First-principles data

La0.5In0.5Te in Fm-3m, random substitutional alloy / r2SCAN+rVV10 / cell volume per atom: 36.0 Å^3/atom
Y3Ru2Sn in P4/mmm / r2SCAN / cell volume per atom: 21.9 Å^3/atom
Sr3CaAu6Ag2 in F222, at 0.5 GPa / CHGNet 0.3.0 (machine-learned potential) / cell volume per atom: 25.2 Å^3/atom
LaHg2Cd in Fm-3m / LDA / cell volume per atom: 23.7 Å^3/atom
Ba2Ga3Al4Sn in P-4m2 / r2SCAN / cell volume per atom: 23.8 Å^3/atom
ordered Ga0.25Al1.75O3 in R-3 / r2SCAN+rVV10 / cell volume per atom: 8.6 Å^3/atom
Ti2GaC MAX phase in P6_3/mmc / r2SCAN / cell volume per atom: 13.6 Å^3/atom
RaV2F6 in P-31m / r2SCAN+U / cell volume per atom: 16.9 Å^3/atom
Sc2H2FBr3 in P3m1 / PET-MAD-S 1.6+D3(BJ) (machine-learned potential) / cell volume per atom: 16.7 Å^3/atom
Hf2WIn in P4/mmm / optB86b-vdW / cell volume per atom: 19.8 Å^3/atom
15R-SiC in R3m, -1.6% uniaxial strain along [1-100] / r2SCAN / cell volume per atom: 10.2 Å^3/atom; vs experiment: unstrained SiC (P3m1): volume = 10.34 Å³/atom (diffraction)
FrRbAg2Se2 in C2/m / r2SCAN / cell volume per atom: 31.7 Å^3/atom
Ir4CuPd5 in P2/m / r2SCAN / cell volume per atom: 14.3 Å^3/atom
Lu5Sn3 in P6_3/mcm / PET-MAD (a learned potential that was trained on r2SCAN), at its own relaxed structure and not DFT's / cell volume per atom: 25.8 Å^3/atom
ZrTa2N4 in Cmcm / r2SCAN / cell volume per atom: 11.2 Å^3/atom
Ag2CrO2 in P-3m1 / r2SCAN / cell volume per atom: 13.0 Å^3/atom
L12 Pd3Sn in Pm-3m, under biaxial strain of +1% in the (110) plane / r2SCAN / cell volume per atom: 16.2 Å^3/atom; vs experiment: unstrained Pd3Sn (Pm-3m): volume = 15.71 Å³/atom (diffraction)
In4Al2Sb3As3 in P-4m2, under biaxial strain of +2.4% in the (001) plane / r2SCAN / cell volume per atom: 30.4 Å^3/atom
Ga4SnSb2Te in Fmm2, under biaxial strain of +0.8% in the (001) plane / PBEsol / cell volume per atom: 29.3 Å^3/atom
RuSe2 in P63/mmc / optB88-vdW / cell volume per atom: 21.2 Å^3/atom; vs experiment: RuSe2 (Pa-3): volume = 17.42 Å³/atom (diffraction)
Ti3MoMn in Cmcm / r2SCAN / cell volume per atom: 15.8 Å^3/atom
ZnGa2Se2S2 in P-42m, 2 + 2 superlattice / r2SCAN / cell volume per atom: 22.3 Å^3/atom
HfPd4Al3 in R-3m / r2SCAN / cell volume per atom: 15.3 Å^3/atom
CaSn3 in P4mm / r2SCAN / cell volume per atom: 26.9 Å^3/atom; vs experiment: CaSn3 (Pm-3m): volume = 26.49 Å³/atom (diffraction)